Computed values

* LuFe2B2 [I4/mmm]: r2SCAN cell volume per atom 11.0 Å³ per atom
* Ti3AsSe3 [#176]: PET-OMat-S (machine-learned potential) cell volume per atom 22.0 Å³ per atom
* ordered PtSi0.75Ge0.25 [#6], -2% uniaxial deformation along [001]: r²SCAN+rVV10 cell volume per atom 15.2 Å³ per atom
* TiAu6 [#12]: r2SCAN cell volume per atom 17.2 Å³ per atom
* Y3Rh2Ag [#123], +0.75% isotropic strain within the (001) plane: PBEsol cell volume per atom 20.7 Å³ per atom
* ordered HgS0.75Te0.25 [#6]: PBEsol (remark: doubtful) cell volume per atom 27.5 Å³ per atom
* Ga4PAs2N [#38]: GFN1-xTB (tight binding) cell volume per atom 20.7 Å³ per atom
* TaAu4 [#139]: r2SCAN cell volume per atom 17.5 Å³ per atom
* YOCl [Pmmn]: SevenNet-0+D3(BJ) (machine-learned potential) cell volume per atom 21.2 Å³ per atom [experimental value: YOCl (P4/nmm): volume = 16.75 Å³/atom (diffraction)]
* Ag2PdPt3S8 [#10]: r²SCAN+rVV10 cell volume per atom 19.2 Å³ per atom
* Ba4BiSb3O10 [#1]: PBEsol cell volume per atom 17.8 Å³ per atom
* Ba5Pd2Ag [I4/mcm]: r2SCAN cell volume per atom 37.5 Å³ per atom
* LuCo2Al3 [#191]: r2SCAN cell volume per atom 15.2 Å³ per atom
* Tl2Zr2O7 [Fd-3m]: r2SCAN cell volume per atom 13.4 Å³ per atom
* Sc4Te3S4 [#12]: PBEsol cell volume per atom 22.7 Å³ per atom
* Sr4Ag3In [#25]: r2SCAN cell volume per atom 32.8 Å³ per atom
* Ba6PtAg [#38]: r2SCAN cell volume per atom 47.8 Å³ per atom
* double perovskite NaLaMgTeO6: r2SCAN cell volume per atom 12.1 Å³ per atom
* MnFe4Co2Al [#51]: r2SCAN cell volume per atom 12.0 Å³ per atom
* Bi2YS4I [#12]: PBEsol cell volume per atom 25.3 Å³ per atom
* Hf2Cu3 [#129]: PBEsol cell volume per atom 15.4 Å³ per atom
* BAl3Sb4 [#160], 1.5 GPa: r2SCAN cell volume per atom 26.1 Å³ per atom
* Ag2MgSnCl6 [#146]: HSE06 cell volume per atom 25.1 Å³ per atom
* Pm3AgO6 [#2]: r2SCAN cell volume per atom 14.7 Å³ per atom
* Nb4RuIr3 [Pmmm]: r2SCAN cell volume per atom 15.8 Å³ per atom
* Ir3NiGe4 [#6]: MACE-MPA-0 (machine-learned potential) cell volume per atom 15.4 Å³ per atom
* zinc-blende cadmium(II) sulfide: HSE06+D3 cell volume per atom 24.5 Å³ per atom [experimental value: volume = 24.81 Å³/atom (diffraction)]
* LaSc2Zn6 [#191]: r2SCAN cell volume per atom 18.9 Å³ per atom
* Ag2HgSnTe4 [#82]: r²SCAN+rVV10 cell volume per atom 33.3 Å³ per atom
* Cu2CdTiTe4 [#121]: PBEsol cell volume per atom 28.1 Å³ per atom
* LiRh2Bi [#225]: r²SCAN+rVV10 cell volume per atom 15.4 Å³ per atom
* rutile tungsten dioxide [#136], -0.5% isotropic strain within the (100) plane: r2SCAN cell volume per atom 10.9 Å³ per atom [experimental value: unstrained WO2 (P21/c): volume = 11.09 Å³/atom (diffraction)]